crystal; space group; system; lab value; theory; result
intermetallic LiPb2Sn; #225; -; -; r2SCAN; lowest Γ-point phonon frequency excluding acoustic modes (imaginary reported as negative) 47.35 cm-1
delta-Al3Ni2; -; -; formation enthalpy = -282.6 kJ/mol, or -0.5858 eV/atom (δ); PBEsol; formation energy per atom -0.63 eV/atom
LiNb2O5 (lithium niobium oxide); #65; +2.25% axial strain in the [010] direction; -; optB88-vdW; calculated bandgap energy 0.00 eV
intermetallic CrGa2; #191; -; -; PBE; "mass density 6.86 g/cm³; energy relative to competing phases 259 meV/atom; energy of cohesion 2.99 eV/atom; DOS at the Fermi level 0.31 per eV per atom"
CoSeO3·H2O; #4; -; -; r2SCAN+U; "maximum local magnetic moment 2.61 μB; saturation magnetic polarisation J_s 0.00 T; E(lowest non-FM order) − E(FM) -7 meV per magnetic atom"
Na2MnAlH6 (sodium manganese aluminum hydride); #225; NSP calculation; -; r2SCAN; mean atomic volume 8.4 Å³/atom
B2 rhodium aluminide; #221; -0.5% axial strain in the [111] direction; -; r2SCAN; "D(E) averaged from about 0.2 eV below to about 0.2 eV above E_F 0.235 states/eV per atom; average band velocity magnitude at E_F 5.656 10⁵ m/s; Drude plasma energy ħω_p averaged over directions 4.976 eV; intraband plasma frequency ω_p (E ∥ ab) 4.982 eV; c-axis Drude plasma frequency 4.965 eV; product of resistivity and electron mean free path, averaged over directions 17.28 10⁻¹⁶ Ω m²"
orthorhombic Ca3AsN; -; -; volume = 21.54 Å³/atom (diffraction); HSE06; mean atomic volume 21.4 Å³/atom
ScRh3; Pm-3m; -; volume = 14.81 Å³/atom (diffraction); PBE; mean atomic volume 15.1 Å³/atom
In4PAs2Sb; #65; neutral phosphorus antisite on the indium site (next to 2 As, 2 P and 2 Sb), 32 atoms per supercell; -; PBEsol; D(E) averaged from about 0.4 eV below to about 0.4 eV above E_F 0.451 states/eV per atom
lithium aluminum disulfide; #166; -; -; HSE06; calculated bandgap energy 3.49 eV
Ba(BF4)F; P3; -; -; r2SCAN+rVV10; "minimum optical phonon frequency at q = 0 38 cm-1; highest phonon frequency at Γ with the non-analytical term correction 1161 cm-1"
ScNiCu3Ag; R3m; -; -; PET-OMat; (∂P/∂T)_V at 300 K (MLIP) 5.48 MPa/K
Sr2TiSnO6 (strontium titanium tin oxide); #14; -; -; HSE06; calculated minimum direct band gap 4.76 eV
inverse perovskite Sc3InC; -; -; -; LDA; formation energy per atom -0.77 eV/atom
cubic zinc(II) selenide; -; -; shear modulus = 28.9 GPa (polycrystal, ultrasonic pulse-echo overlap), Young's modulus = 70.3 GPa (polycrystal, CVD material), C11 = 81 GPa (cubic, 293 K), C12 = 48.8 GPa (cubic ZnS structure), C44 = 40.6 GPa (zinc blende), Poisson's ratio = 0.28 (sphalerite, CVD material); LDA; "G_Hill 31.47 GPa; Hill-averaged Young's modulus 82.42 GPa; elastic constant C11 98.56 GPa; elastic constant C12 58.94 GPa; elastic constant C44 42.92 GPa; VRH Poisson's ratio 0.310"
KAcHf2O6 (potassium actinium hafnium oxide); #31; -; -; PBEsol; formation energy per atom -3.30 eV/atom
intermetallic ThAu2; #191; -; -; anisotropic Eliashberg theory in PBEsol; T_c obtained by solving the anisotropic Eliashberg equations 0.0 K
intermetallic NiCuSn2; #164; cell parameters taken from AuCuSn2; -; PBEsol; "D(E) averaged from about 0.2 eV below to about 0.2 eV above E_F 0.520 states/eV per atom; average band velocity magnitude at E_F 7.034 10⁵ m/s"
Re2Te3S; P-1; -; -; HSE06; calculated bandgap energy 1.13 eV
RhSi; P21/c; -1.5% biaxial strain in the (100) plane; unstrained RhSi (P21/c): volume = 13.04 Å³/atom (diffraction); PBE; mean atomic volume 13.3 Å³/atom
intermetallic CoPd; #62; -; -; PBE; mean atomic volume 13.3 Å³/atom
PrBO3; Pna21; -; -; PBE; "mass density 5.32 g/cm³; energy relative to competing phases 25 meV/atom"
L12 TiPd3; #221; cell parameters taken from TiZn3; -; PBE; "product of resistivity and electron mean free path, averaged over directions 31.78 10⁻¹⁶ Ω m²; VRH Poisson's ratio 0.287; longitudinal acoustic velocity (polycrystalline average) 5.442 km/s; polycrystalline transverse sound velocity 2.972 km/s; θ_D from the mean sound velocity 399.3 K"